Simulation summary

compound	space group	case	experiment	functional	average volume per atom [Å^3/atom]
IrBC4N4	C2/m	spin-paired calculation	-	r2SCAN meta-GGA	14.0
Ag2InGaTe4	I-4	-	-	PET-OMAD-S (machine-learned potential)	31.6
ZnSe	Fm-3m	-	ZnSe (F-43m): volume = 22.55 Å³/atom (diffraction)	PBE+D3	18.8
Sr2TaN3	C2/c	-	volume = 17.68 Å³/atom (diffraction)	r2SCAN+rVV10	17.5